- AlBNAs (R3m), -1% biaxial strain in the (0001) plane: revPBE elastic strain energy 3.096 meV/atom, average of the two in-plane principal stresses (tension taken as positive) -3.850 GPa
- RuO<sub>2</sub> (#136), at 1.5 GPa: PET-OMAD-S (machine-learned potential) average volume per atom 10.2 Å³ per atom; vs measured: RuO2 (P42/mnm) at ambient pressure: volume 10.45 Å³/atom (diffraction)
- NdOs<sub>2</sub>B<sub>2</sub> (#70): DFT (r2SCAN) average volume per atom 15.1 Å³ per atom
- ZrCl<sub>3</sub> (#193): r2SCAN+D3(BJ) lattice parameter a 6.345 angstrom, c-axis lattice parameter 6.006 angstrom; vs measured: a = 6.38 Å (β-TiCl3 type, X-ray diffraction)
- cubic perovskite SrFeO<sub>3</sub>, transition: Curie: PBE force theorem, Monte Carlo Curie temperature from the magnetic force theorem 578 K
- TaNb<sub>2</sub>CN<sub>2</sub> (#187): PET-MAD-S 1.6 (machine-learned potential) lowest Γ-point phonon frequency excluding acoustic modes (imaginary reported as negative) 127.1 cm^-1
- rock-salt YN (Fm-3m): DFT-PBEsol Poisson's ratio (Voigt–Reuss–Hill average) 0.200, polycrystalline longitudinal sound velocity 7.568 km/s, transverse wave speed c<sub>T</sub> in a polycrystalline solid 4.636 km/s, Debye characteristic temperature from elastic data 627.7 K
- Ba2VN3 (Cc): r2SCAN+rVV10 mass per unit volume 5.63 g/cm³, cohesive energy 5.17 eV per atom